{"compound": "La6GeSe3S2", "space_group": "C2/m", "method": "r2SCAN+rVV10", "avg. Im ε_inter for λ from 800 to 2500 nm": 9.0}
{"compound": "Pb₂Cu₁₀O₄(SeO₃)₄Cl₇", "space_group": "Cm, no. 8", "method": "r2SCAN+rVV10", "magnetization [T]": 0.052}
{"compound": "inverse spinel Cd2SnO4", "space_group": "Imma", "method": "HSE06", "κL along the highest-κL direction (BTE, HSE06, 300 K) [W/(m·K)]": 10.68}
{"compound": "Sr2Ir2GeSi", "space_group": "P4mm", "method": "HSE06", "N(E) within ~0.2 eV of EF [states/eV per atom]": 0.381}
{"compound": "CaAl2Si2-type BaCd₂As₂", "method": "phonons at Γ and the response to a field (r2SCAN+rVV10)", "AMSET input static dielectric constant ε0": 20.2, "effective polar optical phonon energy ħω_po [meV]": 23}
{"compound": "rock-salt nickel oxide", "system": "(001) in-plane biaxial strain of +1.6%", "method": "r2SCAN", "remark": "not the ground state", "maximum atom-resolved spin moment [μ_B]": 1.695, "energy difference ΔE with respect to the unstrained lattice [meV atom⁻¹]": 5.670, "average in-plane normal stress (+ tensile, − compressive) [GPa]": 6.183, "measured": "unstrained NiO (rocksalt (cubic), antiferromagnetic, Fm-3m): ordered moment = 1.77 μB (for Ni)"}
{"compound": "Sr₄IrSn", "space_group": "C2/c, no. 15", "system": "recoil-free γ-ray resonance absorption by tin-119", "method": "r2SCAN", "isomer shift (IS) at the Sn site relative to CaSnO₃ or SnO₂ [mm/s]": 1.96, "quadrupole splitting (QS) at the Sn site [mm/s]": -1.14, "electric field gradient Vzz at Sn [×10²¹ V/m²]": 13.7, "EFG asymmetry (Sn)": 0.18}
{"compound": "tetragonal scheelite BiVO4", "space_group": "I41/a", "system": "on the r2SCAN structure", "method": "B3LYP", "calculated bandgap energy [eV]": 3.65}
{"compound": "GaSnBrCl₄", "space_group": "C2/m, no. 12", "method": "r2SCAN+rVV10", "electric field gradient Vzz at Ga [×10²¹ V/m²]": 2.36, "EFG asymmetry (Ga)": 0.77, "magnitude of the Ga quadrupole coupling constant [MHz]": 9.77, "highest NQR transition frequency for Ga [MHz]": 5.35, "electric field gradient Vzz at Sn [×10²¹ V/m²]": -12.8, "EFG asymmetry (Sn)": 0.76}
{"compound": "LiIr₃", "space_group": "Imm2, no. 44", "method": "r2SCAN", "interband ε2 at 0.5 eV": 78, "interband ε2 at 0.75 eV": 63, "interband ε2 at 1 eV": 43, "interband ε2 at 1.25 eV": 40, "interband ε2 at 1.5 eV": 40, "interband ε2 at 2 eV": 35}
{"compound": "NpCu₄Al₈ (110) surface", "space_group": "I4/mmm, no. 139", "system": "terminated by 2 Al, with 2 Al and NpCu₂ beneath", "method": "r2SCAN", "WF [eV]": 4.32}
{"compound": "CsCr₃H₁₀", "space_group": "C2/m, no. 12", "method": "r2SCAN", "mass per unit volume [g/cc]": 2.72, "energy of cohesion [eV/atom]": 2.49}
{"compound": "Sc6Pd5Bi", "space_group": "Immm", "method": "r2SCAN", "electric field gradient Vzz at Bi [×10²¹ V/m²]": -4.81, "EFG asymmetry (Bi)": 0.79, "magnitude of the Bi quadrupole coupling constant [MHz]": 49.0, "highest NQR transition frequency for Bi [MHz]": 7.75}
{"compound": "CoIr₂", "space_group": "P3̄m1, no. 164", "method": "r2SCAN", "DOS(EF) [per eV per atom]": 1.07}
{"compound": "CaInF5", "space_group": "C2/c", "system": "interstitial H", "method": "r2SCAN with HSE06 band edges", "no. of unpaired electrons for defect charge +1": 0.00, "no. of unpaired electrons for defect charge 0": 1, "no. of unpaired electrons for defect charge -1": 0.00}
{"compound": "SrVB₄", "space_group": "P6/mmm, no. 191", "method": "MACE-MPA-0 (machine-learned potential)", "polycrystalline shear modulus in the Voigt-Reuss-Hill approximation [GPa]": 151.4, "Hill-averaged Young's modulus [GPa]": 363.0, "elastic stiffness constant C11 [GPa]": 419.0, "elastic stiffness constant C12 [GPa]": 96.07, "elastic stiffness constant C13 [GPa]": 101.9, "elastic stiffness constant C33 [GPa]": 374.8}